According to r²SCAN+U, B2Mg3MnO8 (C2/m, #12) has a vibrational entropy (50 K) of 3 J/(mol K), a vibrational entropy (100 K) of 24 J/(mol K), a vibrational entropy (200 K) of 97 J/(mol K), a vibrational entropy (298 K) of 174 J/(mol K), a vibrational entropy (600 K) of 360 J/(mol K) and a vibrational entropy (1000 K) of 521 J/(mol K).
According to r2SCAN, SrCaInGa (F-43m) has an energy above hull of 80 meV/atom, a cohesive energy of 2.75 eV/atom, a states at Fermi level of 0.47 per eV per atom, an unenhanced Sommerfeld coefficient of 4.44 mJ/(mol K²) and a density of 4.48 g/cm³.
According to r2SCAN, Al2S4Sr (Fddd, #70) has an isochoric heat capacity (50 K) of 35.0 J/(mol K), an isochoric heat capacity (100 K) of 81.2 J/(mol K), an isochoric heat capacity (200 K) of 130.2 J/(mol K), an isochoric heat capacity (298 K) of 150.5 J/(mol K), an isochoric heat capacity (600 K) of 168.0 J/(mol K) and an isochoric heat capacity (1000 K) of 172.2 J/(mol K).
At the r2SCAN level, a-Ni58Zr35Si7 (at.%) (remark: a learned potential made the glass) shows a states at Fermi level of 0.71 per eV per atom and a bare Sommerfeld coefficient of 2.0 ×10⁻⁴ k_B/K per atom.
At the r2SCAN level, AgMoO3F (P21/m) shows an isochoric heat capacity (50 K) of 33.0 J/(mol K), an isochoric heat capacity (100 K) of 65.4 J/(mol K), an isochoric heat capacity (200 K) of 101.4 J/(mol K), an isochoric heat capacity (298 K) of 118.8 J/(mol K), an isochoric heat capacity (600 K) of 139.2 J/(mol K) and an isochoric heat capacity (1000 K) of 145.8 J/(mol K).
In the lab, Nb5Se4 (I4/m) shows a Sommerfeld coefficient of 18.09 mJ/(mol K²) (at a low temperature, by heat capacity, on a polycrystal). According to PBEsol+DMFT, Nb5Se4 (I4/m) has an electronic heat capacity coefficient γ of 12.249 mJ/(mol K²).
According to r²SCAN+rVV10, CeI6Sr2 (C2/m, #12) has an energy above hull of 60 meV/atom, a cohesive energy of 3.64 eV/atom, a states at Fermi level of 0.43 per eV per atom, an unenhanced Sommerfeld coefficient of 9.00 mJ/(mol K²), a density of 4.51 g/cm³ and a formation energy with spin-orbit coupling of -1.740 eV/atom.
According to r²SCAN+rVV10, amorphous Sb39Ge28Se33 (remark: a learned potential made the glass) has a vibrational entropy at 300 K of 5.16 k_B per atom and a zero-point energy of 23.5 meV/atom.
At the r²SCAN+rVV10 level, AlCs3Te3 (P2_1/c, #14) shows an isochoric heat capacity (50 K) of 113.4 J/(mol K), an isochoric heat capacity (100 K) of 144.9 J/(mol K), an isochoric heat capacity (200 K) of 163.8 J/(mol K), an isochoric heat capacity (298 K) of 169.4 J/(mol K), an isochoric heat capacity (600 K) of 172.9 J/(mol K) and an isochoric heat capacity (1000 K) of 174.3 J/(mol K).
At the r²SCAN+rVV10 level, amorphous Al60Si23Ta17 oxide (remark: a learned potential made the glass) shows a vibrational entropy at 300 K of 1.79 k_B per atom and a zero-point energy of 90.5 meV/atom.
At the PBEsol+DMFT level, the (001) surface of ZrCrB (P4/nmm) (6.7 Å film) shows an electronic heat capacity coefficient γ of 6.180 mJ/(mol K²).
According to r²SCAN+rVV10, non-crystalline Si0.62Ca0.38O1.219N0.268 (remark: a learned potential made the glass) has a vibrational entropy at 300 K of 1.90 k_B per atom and a zero-point energy of 90.9 meV/atom.
According to r²SCAN+rVV10, CaCs2P2Yb (P-4m2, #115) has an energy above hull of 17 meV/atom, a cohesive energy of 3.18 eV/atom, a states at Fermi level of 0.34 per eV per atom, an unenhanced Sommerfeld coefficient of 4.74 mJ/(mol K²), a density of 4.45 g/cm³ and a formation energy with spin-orbit coupling of -0.993 eV/atom.
In experiments on Hf2La2O7 (Fd-3m), the heat capacity is 229.4 J/(mol K) (298.15 K, adiabatic calorimetry). According to r2SCAN, Hf2La2O7 pyrochlore has an isochoric heat capacity (50 K) of 45 J/(mol K), an isochoric heat capacity (100 K) of 106 J/(mol K), an isochoric heat capacity (200 K) of 185 J/(mol K), an isochoric heat capacity (298 K) of 222 J/(mol K), an isochoric heat capacity (600 K) of 258 J/(mol K) and an isochoric heat capacity (1000 K) of 268 J/(mol K).
According to r2SCAN, NaSr3SbO6 (R-3c) has a vibrational entropy (50 K) of 15 J/(mol K), a vibrational entropy (100 K) of 65 J/(mol K), a vibrational entropy (200 K) of 168 J/(mol K), a vibrational entropy (298 K) of 252 J/(mol K), a vibrational entropy (600 K) of 425 J/(mol K) and a vibrational entropy (1000 K) of 560 J/(mol K).
At the r2SCAN level, Y3Rh2Au (P4/mmm) shows an energy above hull of 18 meV/atom, a cohesive energy of 5.33 eV/atom, a states at Fermi level of 0.56 per eV per atom, an unenhanced Sommerfeld coefficient of 7.86 mJ/(mol K²), a density of 8.82 g/cm³ and a formation energy with spin-orbit coupling of -0.889 eV/atom.
When LiFe6Ge5 (monoclinic, C2/m) is measured, the density is 7.16 g/cm³ (directly measured, not X-ray density). At the r2SCAN level, LiFe6Ge5 (R-3m) shows an energy above hull of 0.0 meV/atom, a cohesive energy of 4.18 eV/atom, a states at Fermi level of 0.41 per eV per atom, an unenhanced Sommerfeld coefficient of 11.5 mJ/(mol K²) and a density of 7.28 g/cm³.
At the r2SCAN level, Ca5P12Rh19 (P-62m, #189) shows an energy above hull of 0.0 meV/atom, a cohesive energy of 5.32 eV/atom, a states at Fermi level of 0.59 per eV per atom, an unenhanced Sommerfeld coefficient of 50.4 mJ/(mol K²) and a density of 7.83 g/cm³.
In the lab, CaNb2O6 (Pbcn) shows a heat capacity of 171.8 J/(mol K) (298.15 K) and a standard entropy of 167.3 J/(mol K) (298.15 K, relaxation calorimetry). At the PBEsol level, CaNb2O6 (C2/m, #12) shows a lowest optical phonon at the zone centre (negative if imaginary) of 140.2 cm⁻¹, a mean electronic relative permittivity of 4.292, a mean linear thermal expansion coefficient at 300 K of 4.954 10⁻⁶/K, a mean Grüneisen parameter at 300 K of 0.623, a heat capacity at constant pressure at 300 K of 171.27 J/(mol K) and an entropy at 298.15 K of 177.84 J/(mol K).
At the r²SCAN+U level, Mn2O7Pt2 (Fd-3m, #227) shows an isochoric heat capacity (50 K) of 28 J/(mol K), an isochoric heat capacity (100 K) of 84 J/(mol K), an isochoric heat capacity (200 K) of 163 J/(mol K), an isochoric heat capacity (298 K) of 206 J/(mol K), an isochoric heat capacity (600 K) of 253 J/(mol K) and an isochoric heat capacity (1000 K) of 266 J/(mol K).
According to r2SCAN, CdZr2 (I4/mmm, #139) has a vibrational entropy (50 K) of 14.7 J/(mol K), a vibrational entropy (100 K) of 45.6 J/(mol K), a vibrational entropy (200 K) of 90.0 J/(mol K), a vibrational entropy (298 K) of 118.5 J/(mol K), a vibrational entropy (600 K) of 169.8 J/(mol K) and a vibrational entropy (1000 K) of 207.9 J/(mol K).
At the r2SCAN level, ordered ZrIn0.5Ga0.5 (P4/mmm, #123) shows an energy above hull of 59 meV/atom, a cohesive energy of 4.67 eV/atom, a states at Fermi level of 0.57 per eV per atom, an unenhanced Sommerfeld coefficient of 2.70 mJ/(mol K²) and a density of 7.51 g/cm³.
According to r2SCAN, MgPtSi (Pnma) has a volume at 300 K of 16.24 Å³/atom, a density at 300 K of 8.44 g/cm³, a static bulk modulus of 128 GPa, a bulk modulus at 0 K of 125 GPa, a bulk modulus at 300 K of 120 GPa and a heat capacity at constant pressure at 300 K of 70.5 J/(mol K).
At the PBEsol+DMFT level, CoGa3Ge2Sc3 (P-62m, #189) shows an electronic heat capacity coefficient γ of 6.480 mJ/(mol K²).